DFT results

Mn3Co2ZnSb3 [Imm2] by r²SCAN -> ΔH_f -0.12 eV atom⁻¹
NaP3 [R-3m] by WC -> softest optical mode frequency at q = 0 (negative if unstable) 54.12 cm⁻¹
V3ReRu4Ge2 [R-3m] by r²SCAN -> crystal density 10.99 g/cm3, energy relative to the most stable decomposition products 30 meV per atom, cohesive energy 5.84 eV atom⁻¹, density of states at the Fermi energy 0.38 per eV per atom
YLi2B2C [I4/mmm] by r²SCAN -> volume 12.9 Å^3/atom
Sr4Bi2O [I4mm] by HSE -> calculated minimum direct energy gap 1.61 eV
RbTlF2 [P4/nmm], (110) slab by r2SCAN+rVV10 (remark: perhaps lowered by a distortion) -> E_surf 0.37 J/m2
LaMn2F7 [I4/mmm] by r²SCAN -> volume 11.8 Å^3/atom
YCoNi2B2 [Cmmm] by GGA-PBE -> ΔH_f -0.48 eV atom⁻¹
Tl2PtBr4 [P4/mmm] by rev-vdW-DF2 -> net spin moment 0.00 μB/atom
rock-salt BaS [Fm-3m], -0.5% biaxial strain in the (001) plane by r2SCAN+D3(BJ) -> calculated energy gap 2.47 eV; vs experiment: unstrained BaS (rock salt, Fm-3m): band gap 3.8 eV (indirect)
antifluorite Na2Te by PBE+D3(BJ) -> directional harmonic mean hole mass ⟨1/m_h*⟩⁻¹ 0.634 m_0
Bi2O2Se [C2/m] by HSE06+D3 -> calculated minimum direct energy gap 1.59 eV, crystal density 8.91 g/cm3
TlDyP2Se6 [P21] by r2SCAN+rVV10 -> minimum optical vibrational frequency 34 cm⁻¹, maximum phonon frequency ω_max at Γ (with NAC) 508 cm⁻¹, vibrational frequency of thallium moving in phase with its own copies 47 cm⁻¹
B2 ZrRu [Pm-3m], -3% biaxial strain in the (001) plane by PET-MAD-S 1.6 (machine-learned potential) (remark: without LO-TO splitting) -> highest-frequency Γ mode without LO–TO splitting 192 cm⁻¹
LiV2O4 [C2/m] by r²SCAN -> net spin moment 0.00 μB/atom
BAl2P3 [P3m1] by GGA-PBEsol -> softest optical mode frequency at q = 0 (negative if unstable) 87.81 cm⁻¹, lattice thermal conductivity (κ_xx + κ_yy + κ_zz)/3 at room temperature 28.64 W/mK, lattice thermal conductivity perpendicular to the c axis at room temperature 28.96 W/mK, c-axis lattice thermal conductivity at room temperature 28.00 W/mK, directionally averaged lattice thermal conductivity at room temperature without isotope scattering 28.76 W/mK
FeIr3 [I4/mmm] by r2SCAN with spin-orbit coupling in second variation -> orbital magnetic moment of the most magnetic atom (r2SCAN) 0.090 μ_B
Hf4CN2S2 [R-3m] by r²SCAN -> ΔH_f -1.74 eV atom⁻¹
KVO3 [R-3] by r²SCAN -> ΔH_f -2.52 eV atom⁻¹; vs experiment: KVO3 (orthorhombic, Pbcm): formation enthalpy -1170 kJ/mol
α-Sn [Fd-3m], +3% biaxial strain in the (001) plane by GFN1-xTB (tight binding) -> volume 35.0 Å^3/atom; vs experiment: unstrained Sn (Fd-3m): volume 34.19 Å³/atom (diffraction)
Tl2Ni3S4 [Fmmm] by r²SCAN -> volume 20.8 Å^3/atom
In4P3As [P-43m] by GGA-PBEsol -> ν_H 0.292, empirical-model Hv 4.643 GPa, speed of sound (longitudinal, polycrystalline) 4.581 km s⁻¹, aggregate shear-wave velocity V_S 2.482 km s⁻¹, Debye temperature (elastic) 278.1 K
Ti13Sb3 [Fm-3] by GGA-PBE -> crystal density 5.74 g/cm3, energy relative to the most stable decomposition products -15 meV per atom, cohesive energy 5.10 eV atom⁻¹, density of states at the Fermi energy 1.26 per eV per atom
CeBe4N4 [I4/m] by GGA-PBE -> crystal density 4.99 g/cm3, energy relative to the most stable decomposition products 75 meV per atom, cohesive energy 5.55 eV atom⁻¹